Task: estimate the r²SCAN result for Ag2InGaSe4 [#164].
Answer: formation energy -0.37 eV/atom

Q: What does r²SCAN give for double perovskite Ba2HoSbO6?
A: The formation energy is -2.98 eV/atom.

Q: What does r²SCAN give for Rh3CuAl4 [#123]?
A: The formation energy is -0.94 eV/atom.

Task: estimate the r²SCAN result for La2Zn3Ge4 [#64].
Answer: formation energy -0.49 eV/atom

Task: estimate the r²SCAN result for Ca3SnPb2Te6 [C2/m].
Answer: formation energy -1.17 eV/atom

Q: What does r2SCAN+rVV10 give for Al6Ge5 [#167]?
A: The formation energy is 0.05 eV/atom.

As measured, Bi2Se3 (R-3m) has a formation enthalpy of -139 kJ/mol (at 298 K, by electromotive force measurements).
Task: estimate the GGA-PBEsol result for paraguanajuatite (dibismuth triselenide).
Answer: formation energy -0.38 eV/atom

Task: estimate the r²SCAN result for Y4Ga12Al [Im-3m].
Answer: formation energy -0.52 eV/atom

Q: What does HSE give for Pt3Ni2 [#2] (ferromagnetic order)?
A: The formation energy is -0.29 eV/atom.

Task: estimate the r²SCAN result for Ta3V3C [#141].
Answer: formation energy -0.20 eV/atom

Q: What does GGA-PBEsol give for La6C2SnSb [#225]?
A: The formation energy is -0.54 eV/atom.

Task: estimate the HSE result for SrCaLa2Pt8 [#12].
Answer: formation energy -0.96 eV/atom

Q: What does r2SCAN+rVV10 give for UTa2OS6Cl6 [P-1]?
A: The formation energy is -1.50 eV/atom.

Q: What does r²SCAN give for Zn2AlIn3O8 [R-3m]?
A: The formation energy is -1.99 eV/atom.

Q: What does r²SCAN give for HfAuGa [#216]?
A: The formation energy is -0.57 eV/atom.

Q: What does r²SCAN give for La2TiPt4Sn3 [#115]?
A: The formation energy is -0.98 eV/atom.

Task: estimate the r²SCAN result for Cu3Ag [#12].
Answer: formation energy 0.09 eV/atom

Q: What does LDA give for Fe2Pt2PdNi [#99]?
A: The formation energy is -0.08 eV/atom.

Q: What does r²SCAN give for W2FeB2 [#127]?
A: The formation energy is -0.38 eV/atom.

Q: What does r2SCAN+rVV10 give for NaSr2NdTi4O12 [#111]?
A: The formation energy is -3.43 eV/atom.

Task: estimate the SevenNet-l3i5 (machine-learned potential) result for SrMn2NAs [#63].
Answer: formation energy -0.53 eV/atom

Task: estimate the r2SCAN+rVV10 result for Ti5Pd [P4/mmm].
Answer: formation energy -0.17 eV/atom

Q: What does r²SCAN give for Ta2Mo [P4/mmm]?
A: The formation energy is -0.14 eV/atom.

Experimentally, GeSe2 (phase not stated) has a formation enthalpy of -93.2 kJ/mol, or -0.322 eV/atom (single crystal, 298.15 K, mean of two discrepant calorimetric methods, uncertainty 12 kJ/mol, fluorine combustion).
Task: estimate the PET-MAD-S 1.6 (machine-learned potential) result for germanium(IV) selenide [#122].
Answer: formation energy -0.31 eV/atom